* Ta6NiAl2 in P-62m: r²SCAN calculated SOC-corrected band gap 0.00 eV
* Sc$_{4}$GeSeS$_{2}$ in P2/m, no. 10: r²SCAN average interband dielectric loss factor ε″ over the 800–2500 nm band 9.4
* CaPS$_{4}$ in P-1, no. 2: r2SCAN+rVV10 calculated energy band gap 2.7 eV
* Zn5TeSe4 in I-4m2, interstitial H, in the growth that favours it most: r2SCAN with HSE06 band edges formation energy with the Fermi level at midgap 2.12 eV
* La4Mo2O11 in P42/n: r2SCAN+U net spin moment 0.0 μ_B/atom
* Th$_{3}$Al$_{4}$ in Immm, no. 71: r2SCAN+rVV10 bulk elastic modulus 81 GPa
* Tl$_{3}$Fe$_{2}$Br$_{8}$ in P1, no. 1: r2SCAN+U+rVV10 shifted to the HSE06 gap refractive index n at 5° from [100] (λ = 589 nm) 2.16, n(589 nm) at 21° from c 2.24, n(589 nm, E nearly ⊥ ac) 2.27
* Fe2Au6Ag in C2/m: r²SCAN net spin moment 0.8 μ_B/atom
* LaYCu$_{2}$O$_{2}$Te$_{2}$ in P4mm, no. 99, n-type conduction: HSE06 + spin-orbit coupling Seebeck coefficient at 900 K and a carrier concentration of 1e+18 cm⁻³ -658 μV/K, Seebeck coefficient at 900 K and a carrier concentration of 1e+19 cm⁻³ -460 μV/K, Seebeck coefficient at 900 K and a carrier concentration of 1e+20 cm⁻³ -264 μV/K, Seebeck coefficient at 900 K and a carrier concentration of 1e+21 cm⁻³ -108 μV/K
* Ti$_{2}$MnPt in P4/mmm, no. 123: r²SCAN ħω_p 4.7 eV, Fermi-surface rms of the electron group velocity 0.43 ×10⁶ m/s, ω$_{log}$ 14 meV, Allen–Dynes root-mean-square phonon frequency ω$_{2}$ 20 meV, EPC constant λ × second moment of the phonon energy ⟨ω²⟩ 210 meV², λ-weighted median phonon energy 11 meV
* DyMoO$_{4}$Br in P-1, no. 2, (010) surface: r²SCAN ΔE$_{ads}$ of undissociated H$_{2}$ at the r²SCAN level -0.15 eV
* SrHAsO4·H2O in Pbca: r²SCAN volume per atom 11 Å3/atom [experiment: volume = 11.31 Å³/atom (diffraction)]